Compound; Symmetry; System; Theory; Remark; Result; experiment
Cu2AsPO7; Cm; -; r2SCAN+U; -; "Néel temperature TN 33 K; mean-field critical temperature 54 K; TCW -48 K; energy width of the spin-wave spectrum 30 meV; largest spin-wave velocity 16 km s⁻¹; minimum spin-wave velocity 1.3 km s⁻¹"; -
CO2; P42/mnm; at 4 GPa; LAK; doubtful; directional harmonic mean hole mass ⟨1/mh*⟩⁻¹ 2.250 m_e; -
Ca3Co2O7; Cmc21; -; r2SCAN+U; -; "modulus of elasticity in shear 65.9 GPa; Young's modulus (Y) 172 GPa; Poisson's ratio 0.31; density ρ 4.46 g cm⁻³; bulk modulus of elasticity 148 GPa; universal elastic anisotropy index 0.37"; -
K2MgTe4Th; P2/m; -; r2SCAN+rVV10 shifted to the HSE06 gap; -; "computed absorption onset relative to the band gap 0.57 eV; E_onset (direct absorption, α = 10/μm) 2.81 eV; optical absorption coefficient for vertical transitions at a wavelength of 589 nm 0.44 per μm; theoretical maximum power conversion efficiency of a 0.5 μm thick solar cell from direct absorption 14.0 %"; -
O16P4PdY3; P1; -; DFT-r2SCAN; the magnetic order is undecided; magnetic moment per atom 0.04 μB per atom; -
skutterudite LaRu4Sb12; -; -; vdW-DF-cx; -; "aggregate shear modulus 52.4 GPa; E (polycrystalline average) 135 GPa; Poisson coefficient ν in the isotropic approximation 0.286; elastic modulus C11 208 GPa; elastic modulus C12 53.2 GPa; elastic modulus C13 53.2 GPa"; C11 167.6 GPa (single crystal, 77 K, ultrasound)
(001)-oriented SScSe surface; C2/m; 5.0 Å thick film; DFT-HSE06; -; computed direct gap Eg,dir 2.249 eV; -
huntite-type Al3B4O12Tb; -; T/K = 600; DFT-r2SCAN; -; "κL ∥ a (within one 100 nm grain) 4.7 W m⁻¹ K⁻¹; b-axis κph within one 100 nm crystallite 4.7 W m⁻¹ K⁻¹; lattice thermal conductivity along the c axis within a single 100 nm grain 4.3 W m⁻¹ K⁻¹"; -